First-principles data

* Zn₁.₈Mg₀.₂PN₃ in Cmc2₁, orthorhombic, randomly substituted solid solution: r2SCAN volume 10.5 Å3/atom
* tetragonal In₂Cu₅Au in I4/mmm, tetragonal: PBEsol+D3(BJ) volume 13.8 Å3/atom
* tetragonal MgLa₂Si₂ in P4/mbm, tetragonal, non-spin-polarized: r2SCAN volume 25.5 Å3/atom
* cubic Cr₇Ge in Pm3̄, cubic: r2SCAN volume 11.7 Å3/atom
* monoclinic MnY₃Te in P2₁/m, monoclinic: r2SCAN+rVV10 volume 27.1 Å3/atom
* orthorhombic CoTiSi in Pnma, orthorhombic: HSEsol volume 12.4 Å3/atom
* tetragonal IrTa₈ in I4/mmm, tetragonal: r2SCAN+rVV10 volume 17.3 Å3/atom
* rhombohedral GaTi₂N in R3̄m, rhombohedral: r2SCAN+rVV10 volume 12.8 Å3/atom
* trigonal FeMnSi in P3m1, trigonal: r2SCAN volume 10.7 Å3/atom
* triclinic GaSiO₂ in P1, triclinic: r2SCAN volume 15.6 Å3/atom
* rhombohedral K₈CsBr in R3m, rhombohedral: optB86b-vdW volume 66.4 Å3/atom
* tetragonal ZnBe₂Ru in P4/mmm, tetragonal: r2SCAN volume 10.6 Å3/atom
* triclinic Pt₃ZrS₄O₁₆ in P1, triclinic: r2SCAN volume 12.7 Å3/atom
* TlSnBi in P3m1: r2SCAN volume 30.2 Å3/atom
* tetragonal AgRhBaGe in P4/nmm, tetragonal: r2SCAN volume 24.8 Å3/atom
* orthorhombic La₄NaTe₅ in Immm, orthorhombic: r2SCAN volume 34.2 Å3/atom
* double perovskite Ca2FeWO6 in P21/c: r2SCAN+U volume 11.8 Å3/atom
* rhombohedral In₂ScYN₄ in R3̄m, rhombohedral: r2SCAN volume 12.8 Å3/atom
* rhombohedral Pa₂PbO₇ in R3̄m, rhombohedral: r2SCAN volume 13.3 Å3/atom
* Ge2Nb2O7 in C2/m: MACE-MPA-0 (machine-learned potential) volume 16.2 Å3/atom
* ZrCo2Sb2 in P-3m1: vdW-DF3-opt2 volume 18.2 Å3/atom
* tetragonal Al₃PtNd in I4mm, tetragonal: r2SCAN volume 19.8 Å3/atom
* triclinic C₈H₁₄O₂N₂ in P1̄, triclinic: r2SCAN+rVV10 volume 7.9 Å3/atom; vs lab value: volume 8.64 Å³/atom (296 K, diffraction)
* orthorhombic Cd₁₈Zr₃₆N₁₉ in Amm2, orthorhombic: r2SCAN volume 16.8 Å3/atom
* Ba2HfNbO6 in Fm-3m: PBEsol volume 13.9 Å3/atom
* monoclinic VSb₄ in C2/c, monoclinic: r2SCAN (remark: doubtful: it relaxed to a cell whose proportions differ from the given one's by over 8%) volume 28.9 Å3/atom
* FrCuAm2S4 in Cmcm: r2SCAN+rVV10 volume 25.3 Å3/atom
* orthorhombic Al₃Au₅PdZr₃ in Imm2, orthorhombic: EAM (force field) volume 19.1 Å3/atom
* trigonal thallous telluride (Tl₂Te) in P3̄m1, trigonal: rMS-RPBEl volume 38.6 Å3/atom; vs lab value: Tl2Te (C2/c): volume 32.68 Å³/atom (293 K, diffraction)
* hexagonal Zn₅Nd in P6/mmm, hexagonal: r2SCAN volume 17.2 Å3/atom; vs lab value: volume 17.88 Å³/atom (diffraction)
* rhombohedral tantalum(IV) selenide (TaSe₂) in R3̄m, rhombohedral: HSE06+D3(BJ) volume 20.4 Å3/atom; vs lab value: TaSe2 (P63/mmc): volume 21.58 Å³/atom (diffraction)
* SrZnCo2F8 in P2/m: r2SCAN+U volume 13.2 Å3/atom